Calculated properties

| Compound | Symmetry | Case | Theory | Remark | Result | experiment |
|---|---|---|---|---|---|---|
| CrNaRb₂H₆ | Fm3̄m, no. 225 | - | DFT (r2SCAN) | - | V/N 14.6 Å^3/atom | - |
| Mn4Fe3Pd | Fmmm | - | vdW-DF | - | magnetic moment 1.58 Bohr magnetons per atom | - |
| GaBNSb | P3m1, no. 156 | +2.4% biaxial strain in the (0001) plane | HISS | - | theoretical band gap 0.00 eV | - |
| CrAuS₄ | P2/m, no. 10 | - | DFT (r2SCAN) | - | bulk-to-shear modulus ratio 1.37; longitudinal elastic wave velocity (vl) 4.42 km s⁻¹; sound velocity vT (shear mode) 2.69 km s⁻¹; mean sound velocity vm 2.97 km s⁻¹; Debye temperature θD 328 K; amorphous limit of the lattice thermal conductivity 0.75 W/mK | - |
| MnCoRhGa | F-43m | - | PBEsol+DMFT at 600 K with a fixed double counting | - | magnetic-ion character at the poorer band edge in DMFT, set to 0 if gapless or if a wide band determines the gap 0.00 % | - |
| C₁₆H₁₂FIO₂S | P1̄, no. 2 | - | r2SCAN+rVV10 | - | Bader partial charge averaged over C sites 0.05 e; Bader partial charge averaged over H sites 0.08 e; Bader partial charge averaged over O sites -1.24 e; Bader partial charge averaged over S sites 1.41 e; Bader partial charge averaged over I sites 0.09 e; Bader partial charge averaged over F sites -0.70 e | - |
| InAgSc | P6₃/mmc, no. 194 | - | DFT (r2SCAN) | - | g(EF) 0.60 per eV per atom | - |
| Zr2AgC | R-3m | - | DFT (r2SCAN) | - | L* 67; CIELAB a* 13; b* (CIELAB color) -1; C* (CIELAB color) 13 | - |
| La₄N₂Se₃ | Pnma, no. 62 | - | r2SCAN+rVV10 | - | electron density-of-states effective mass 1.6 mₑ; 300 K effective density of conduction-band states NC 4.9e+19 cm^-3; energy separation to the next conduction band 0.00 eV; hole mass 0.84 mₑ; density-of-states mass md* for holes 1.7 mₑ; Nv at 300 K 5.4e+19 cm^-3 | - |
| zinc-blende ZnTe | - | nitrogen interstitial migration, neutral, unpaired electrons: 1 | CCSD(T) embedded in RPA+ | The search reached its limit of time before it had tried every likely hop, so a lower path is likelier than usual; The region's orbitals weren't clearly set apart from the rest in both structures, so the two regions may not be alike; this method missed its lab check | three-dimensional diffusion barrier 0.83 eV | - |
| Pt₃MgO₈ | R3̄m, no. 166 | - | r2SCAN+rVV10 | - | L* 50; CIELAB a* -3; b* (CIELAB color) -5; C* (CIELAB color) 6 | - |
| Al₅TiMg₂ | I4/mmm, no. 139 | - | DFT (r2SCAN) | - | elastic tensor component C11 155 GPa; elastic tensor component C12 53.6 GPa; elastic tensor component C13 48.5 GPa; elastic tensor component C33 145 GPa; elastic tensor component C44 31.8 GPa; elastic tensor component C66 86.6 GPa | - |
| NbMnB | P-62m | - | DFT (r2SCAN) | - | niobium 4d occupation number per atom 4.1; centre of gravity of the occupied Nb 4d states with respect to the Fermi energy -2.86 eV; manganese 3d occupation number per atom 5.9; centre of gravity of the occupied Mn 3d states with respect to the Fermi energy -1.70 eV; boron 2p occupation number per atom 2.6; centre of gravity of the occupied B 2p states with respect to the Fermi energy -3.24 eV | - |
| Au₆LaCa₅ | Cmmm, no. 65 | - | DFT (r2SCAN) | - | lanthanum 5d occupation number per atom 2.8; centre of gravity of the occupied La 5d states with respect to the Fermi energy -2.44 eV; lanthanum 4f occupation number per atom 0.2; centre of gravity of the occupied La 4f states with respect to the Fermi energy -2.59 eV; gold 5d occupation number per atom 9.8; centre of gravity of the occupied Au 5d states with respect to the Fermi energy -4.75 eV | - |
| Ag₂TlNaCl₆ | R3, no. 146 | - | r2SCAN+rVV10 | - | formation energy per atom -1.07 eV per atom | - |
| Cm₃Re₂O₁₀ | C2/m, no. 12 | - | DFT (r2SCAN) | - | electron m* (∥ b) 1.6 mₑ; electron effective mass me* at 3° from a 10 mₑ | - |
| Pt₇InGe₂Bi₂ | I4/mmm, no. 139 | - | DFT (r2SCAN) | - | germanium 4s occupation number per atom 1.5; centre of gravity of the occupied Ge 4s states with respect to the Fermi energy -8.62 eV; germanium 4p occupation number per atom 2.6; centre of gravity of the occupied Ge 4p states with respect to the Fermi energy -3.48 eV; bismuth 6s occupation number per atom 1.9; centre of gravity of the occupied Bi 6s states with respect to the Fermi energy -11.01 eV | - |
| KV₃O₁₂Se₂ | P6₃, no. 173 | - | DFT (r2SCAN) | - | energy above hull (E_hull) 0.0 meV atom⁻¹; cohesive energy 4.94 eV per atom; D_calc 3.57 g/cc | - |
| Co₂La₂Cl | P6̄m2, no. 187 | - | DFT (r2SCAN) | - | partial DOS of La 5d states at EF per eV and La atom 0.71; partial DOS of La 4f states at EF per eV and La atom 0.066; partial DOS of Co 3d states at EF per eV and Co atom 0.60; partial DOS of Cl 3p states at EF per eV and Cl atom 0.023 | - |
| monoclinic Hf₂Te(001) on orthorhombic InPO₄(001) | - | - | r2SCAN+rVV10 with HSE06 band edges | this method failed a lab check: a barrier's change between two metals on one substrate | n-type Schottky barrier 2.08 eV; p-type Schottky barrier 2.45 eV | - |
| ZnAu2F8 | P21/c | - | DFT (r2SCAN) | - | elastic tensor component C44 16.9 GPa; elastic tensor component C55 31.5 GPa; elastic tensor component C66 8.3 GPa; elastic tensor component C15 -1.2 GPa; elastic tensor component C25 -1.5 GPa; elastic tensor component C35 7.8 GPa | - |
| FeV | Pm3̄m, no. 221 | - | AM05 | - | magnetic moment 0.36 Bohr magnetons per atom | net moment = 0.41 μB/atom (roughly) |
| orthorhombic SiS2 | Ibam | Cl on S's site | r2SCAN+rVV10 with HSE06 band edges | - | zero-phonon line energy E_ZPL for capture of a hole by the defect with charge 0 2.00 eV; lattice reorganization energy λ (h⁺ capture, initial q = 0) 1.32 eV; ⟨ħω⟩ (h⁺ capture, initial q = 0) 26 meV; lower limit of the Huang-Rhys parameter for hole capture at q = 0 50.8; classical hole capture barrier (q = 0) 0.09 eV; luminescence band maximum for radiative capture of a hole by the defect with charge 0 0.68 eV | - |
| Ti3Ru | Immm | - | MACE-MPA-0 (machine-learned potential) | - | isotropic shear modulus μ (Hill approximation) 66.93 GPa; polycrystalline Young's modulus (Hill) 176.4 GPa; Hill-averaged Poisson ratio 0.318; longitudinal sound velocity vl (polycrystalline) 6.207 km s⁻¹; polycrystalline transverse sound velocity 3.206 km s⁻¹; Debye temperature derived from elastic moduli 427.7 K | - |